Simulation summary

Sr2MnTiO6 in Fm-3m / DFT-PBE / net magnetization: 0.00 μB per atom
monoclinic ZrGeTe3Se in P21/m / DFT-r2SCAN / E_form: -0.69 eV/atom
tetragonal La2O2Te in I4/mmm, (105)-oriented surface / r²SCAN+rVV10 / specific surface energy: 0.93 J/m²
Hf2Ti3VN6 in Cm / DFT-PBE / mean density of states in a window of roughly ±0.4 eV centred on E_F: 0.403 states/eV per atom
orthorhombic CaSiN2 in P212121 / DFT-HSE06 / calculated lowest direct bandgap: 4.64 eV [lab value: CaSiN2 (Pbca): optical gap = 4.5 eV (at an unstated temperature, by diffuse reflectance)]
tetragonal WNbSi4 in P4/mmm / DFT-PBEsol / bulk modulus B: 207 GPa
rhombohedral NaBe4P3 in R-3m / r²SCAN+rVV10 / calculated lowest direct bandgap: 2.33 eV
MgPd4Ga3 in Im-3m / DFT-r2SCAN / E_form: -0.65 eV/atom
cubic antiperovskite Ba3BiN / DFT-PBEsol / E_form: -0.84 eV/atom
rhombohedral Y2O3 in R-3c / DFT-r2SCAN / mass density: 5.15 g/cc / cohesive energy (E_coh): 7.17 eV/atom [lab value: Y2O3 (Ia-3): density = 5.01 g/cm³ (298 K); Y2O3 (cubic, Ia-3): cohesive energy = 7.27 eV per atom (atomization enthalpy at 298 K, thermochemical cycle)]
monoclinic Ba2ThC6 in C2/c, compare: mixture / DFT (LDA) / volume V calculated within the local density approximation (LDA): 18.66 Å^3/atom / E_f (LDA): 0.033 eV/atom
monoclinic Li2Be2O3 in C2/m / r²SCAN, of the electrons alone, at long wavelengths / refractive index n: 1.670 / refractive index anisotropy (Δn): 0.080
SrAuSn3 in I4mm / DFT-r2SCAN / mass density: 7.66 g/cc / decomposition energy (negative if stable): 46 meV/atom / cohesive energy (E_coh): 3.44 eV/atom / density of states at the Fermi energy: 0.27 per eV per atom
GdIr2Be2 in I4/mmm / DFT-r2SCAN / mass density: 12.12 g/cc / cohesive energy (E_coh): 5.88 eV/atom / density of states at the Fermi energy: 0.30 per eV per atom
orthorhombic Sn2SSe in Amm2, isolated sheet, 2 ML / rev-vdW-DF2 / cleavage energy: 0.50 J/m²
Ru2NbSn in Fm-3m / DFT-PBE / highest magnetic moment on any atom: 0.25 μB / μ_0M: 0.10 T / abs(P(E_F)): 36 % / E(lowest non-FM order) − E(FM): 1 meV per magnetic atom
B-Ta2O5 in C2/c / DFT-r2SCAN / volume: 12.0 Å^3/atom [lab value: Ta2O5 (Pmmm): volume = 12.73 Å³/atom (diffraction)]
AlB2-type ScB2, biaxial ε_∥ = +0.8%, (10-10) plane / DFT-PBEsol (remark: without LO-TO splitting) / highest optical phonon frequency at Γ: 770 1/cm
orthorhombic KCu2F6 in Ima2 / DFT-r2SCAN / highest magnetic moment on any atom: 0.98 μB / μ_0M: 0.00 T / abs(P(E_F)): 1 % / E(lowest non-FM order) − E(FM): -52.8 meV per magnetic atom
tetragonal NaMn2SbSe in P4mm / a study of an altermagnet's splitting in HSE06 (with r²SCAN's k-mesh correction) (remark: from a coarse k-mesh) / HSE06 mean altermagnetic band splitting: 0.299 eV
tetragonal ScAlN2 in P4/mmm / CHGNet 0.3.0 (machine-learned potential) / volume: 10.2 Å^3/atom
tetragonal AlMo3 in P4/mmm / EAM (force field) (remark: doubtful: it relaxed to a cell whose proportions differ from the given one's by over 8%) / c44: 77.89 GPa / Poisson's ratio (Voigt–Reuss–Hill average): 0.303 / aggregate compressional wave velocity V_P: 5.880 km s⁻¹ / polycrystalline shear wave velocity: 3.127 km s⁻¹ / Debye characteristic temperature from elastic data: 413.0 K
orthorhombic KYOS in Pmm2 / LAK / calculated electronic band gap: 1.97 eV
orthorhombic NaAsF4 in P21212 / DFT-r2SCAN / mass density: 3.21 g/cc / decomposition energy (negative if stable): 11 meV/atom
CsCl-type LuHg in Pm-3m / DFT-PBE / volume: 24.4 Å^3/atom [lab value: volume = 23.46 Å³/atom (diffraction)]
tetragonal Tl2HgO2 in I4/mmm / DFT-HSE06 / calculated lowest direct bandgap: 1.03 eV
tetragonal SrC2 in I4/mmm / DFT-PBE / E_form: -0.06 eV/atom [lab value: formation enthalpy = -18 kcal/mol (298 K)]
monoclinic FeRuTe4 in P2/m / DFT-r2SCAN / volume: 22.2 Å^3/atom
monoclinic K2AuH3 in C2/c / an independent-particle absorption spectrum (r²SCAN, shifted to HSE06's gap) (remark: by direct transitions alone, 0.04 eV above the indirect gap) / photon energy at which the absorption coefficient reaches 1 μm⁻¹: 1.85 eV
cubic Ca4S3O in Pm-3m / PET-MAD-S 1.6 (machine-learned potential) / Debye characteristic temperature from elastic data: 501.9 K
cubic NaLiAgSb in F-43m / DFT-HSE06 / net magnetization: 0.00 μB per atom
MgGeN2 in R-3m, +1.6% uniaxial strain along [0001] / PET-OMAD-S (machine-learned potential) / energy difference ΔE with respect to the unstrained lattice: 3.294 meV/atom / stress along the uniaxial loading direction (positive for tension): 6.964 GPa